DFT results

r²SCAN gives tetragonal YCo₉Si₄ [I4/mcm] an E above hull of 9 meV/atom, an atomization energy per atom of 5.07 eV per atom, a DOS(E_F) of 0.33 per eV per atom, an unenhanced Sommerfeld coefficient γ of 10.9 mJ/(mol K²) and a theoretical density of 7.20 g/cm^3. Experimentally, YCo9Si4 (I4/mcm) has a Sommerfeld coefficient of 200 mJ/(mol K²) (roughly, from the specific heat, on a polycrystal).
r2SCAN+rVV10 predicts that monoclinic VWTe₄ [Cm] has an E above hull of 96 meV/atom, an atomization energy per atom of 4.13 eV per atom, a DOS(E_F) of 0.30 per eV per atom, an unenhanced Sommerfeld coefficient γ of 4.20 mJ/(mol K²), a theoretical density of 8.25 g/cm^3 and an E_form (SOC) of -0.224 eV per atom.
r²SCAN gives Sc2Zr3Ru2 [C2/m] an E above hull of 77 meV/atom, an atomization energy per atom of 5.74 eV per atom, a DOS(E_F) of 0.97 per eV per atom, an unenhanced Sommerfeld coefficient γ of 15.96 mJ/(mol K²) and a theoretical density of 6.46 g/cm^3.
r²SCAN gives rhombohedral NiRh₃B₃ [R3̄] an E above hull of 45 meV/atom, an atomization energy per atom of 5.99 eV per atom, a DOS(E_F) of 0.31 per eV per atom, an unenhanced Sommerfeld coefficient γ of 5.18 mJ/(mol K²) and a theoretical density of 9.19 g/cm^3.
r²SCAN gives tetragonal BaLaPt₂ [P4/mmm] an E above hull of 49 meV/atom, an atomization energy per atom of 5.37 eV per atom, a DOS(E_F) of 0.51 per eV per atom, an unenhanced Sommerfeld coefficient γ of 4.80 mJ/(mol K²), a theoretical density of 10.52 g/cm^3 and an E_form (SOC) of -0.975 eV per atom.
r²SCAN gives tetragonal LiPd₆Bi [P4/mmm] an E above hull of 22 meV/atom, an atomization energy per atom of 3.81 eV per atom, a DOS(E_F) of 0.61 per eV per atom, an unenhanced Sommerfeld coefficient γ of 11.44 mJ/(mol K²), a theoretical density of 11.2 g/cm^3 and an E_form (SOC) of -0.223 eV per atom.
r²SCAN predicts that cubic CaPtSi [P2₁3] has an E above hull of 0.0 meV/atom, an atomization energy per atom of 5.22 eV per atom, a DOS(E_F) of 0.18 per eV per atom, an unenhanced Sommerfeld coefficient γ of 1.26 mJ/(mol K²), a theoretical density of 6.85 g/cm^3 and an E_form (SOC) of -1.055 eV per atom.
r²SCAN predicts that orthorhombic Ca₃Fe₂Ge₇ [Cmmm] has an E above hull of 144 meV/atom, an atomization energy per atom of 3.85 eV per atom, a DOS(E_F) of 0.51 per eV per atom, an unenhanced Sommerfeld coefficient γ of 14.4 mJ/(mol K²) and a theoretical density of 5.29 g/cm^3.
r²SCAN predicts that hexagonal Ti₃NiIr₂Ga₃ [P6̄2m] has an E above hull of 0.0 meV/atom, an atomization energy per atom of 5.41 eV per atom, a DOS(E_F) of 0.17 per eV per atom, an unenhanced Sommerfeld coefficient γ of 3.69 mJ/(mol K²), a theoretical density of 10.1 g/cm^3 and an E_form (SOC) of -0.804 eV per atom.
r²SCAN gives Mo12FeSi3 [Pmmm] an E above hull of 16 meV/atom, an atomization energy per atom of 5.62 eV per atom, a DOS(E_F) of 0.49 per eV per atom, an unenhanced Sommerfeld coefficient γ of 18.4 mJ/(mol K²) and a theoretical density of 9.16 g/cm^3.
r²SCAN predicts that tetragonal Rh₅Ir [P4/mmm] has an E above hull of 7 meV/atom, an atomization energy per atom of 5.73 eV per atom, a DOS(E_F) of 1.18 per eV per atom, an unenhanced Sommerfeld coefficient γ of 16.68 mJ/(mol K²), a theoretical density of 14.17 g/cm^3 and an E_form (SOC) of -0.013 eV per atom.
r²SCAN predicts that orthorhombic Cu₃Cr₄Te₈ [Imm2] has an E above hull of 12 meV/atom, an atomization energy per atom of 3.28 eV per atom, a DOS(E_F) of 0.22 per eV per atom, an unenhanced Sommerfeld coefficient γ of 7.8 mJ/(mol K²), a theoretical density of 6.46 g/cm^3 and an E_form (SOC) of -0.355 eV per atom.